CuGaTeI in P3m1 by r²SCAN+rVV10 => theoretical density 5.66 g/cm³, cohesive energy Ec 3.07 eV per atom
hexagonal ordered Si0.5Sn0.5 in P-6m2, #187, -2.4% biaxial strain parallel to (0001), zero out-of-plane strain by DFT (r2SCAN) => E(ε) − E(0) 17.04 meV/atom, average of the two in-plane principal stresses (tension taken as positive) -4.416 GPa
trigonal Ta2CaO6 in P-31m, #162 by PBE0 => atomic volume 13 Å3/atom [experiment: Ta2CaO6 (Pnma): volume 12.41 Å³/atom (diffraction)]
In3SnBr5 in P21/m by TASK => computed TASK lowest direct band gap minus fundamental band gap 0.37 eV
SrCaNi2P2 in P63/mmc by DFT (PBEsol) => resistivity of a square wire of width 8 nm at 300 K 18.9 micro-ohm cm
monoclinic CaNiTe2O6 in C2/c, #15 by r²SCAN+U => theoretical density 4.60 g/cm³, energy relative to the most stable decomposition products 31 meV/atom
InTi2C MAX phase by PET-OMAD-S (machine-learned potential) => atomic volume 15 Å3/atom
K2Te in Fm-3m, -1% biaxial strain in the (001) plane by DFT-LDA (remark: doubtful) => hole conductivity effective mass (directional harmonic mean) 5.797 m₀
trigonal MoWCGe in P3m1, #156 by MACE-MPA-0 (machine-learned potential) => c44 66.35 GPa, ν_VRH 0.341, polycrystalline P-wave velocity 5.206 km/s, isotropic aggregate VS 2.558 km/s, θD from the mean sound velocity 365.7 K
tetragonal NiK3O2 in I4/mmm, #139 by DFT (r2SCAN) => theoretical density 2.73 g/cm³, energy relative to the most stable decomposition products 15 meV/atom, cohesive energy Ec 3.30 eV per atom
HfMoN2 in P-6m2 by DFT (r2SCAN) => lowest optical phonon frequency at Γ (imaginary shown as negative) 95.54 cm^-1
orthorhombic NaNH2 in Fddd, #70 by r²SCAN+D3 => theoretical density 1.53 g/cm³, energy relative to the most stable decomposition products -81 meV/atom [experiment: density 1.39 g/cm³ (orthorhombic)]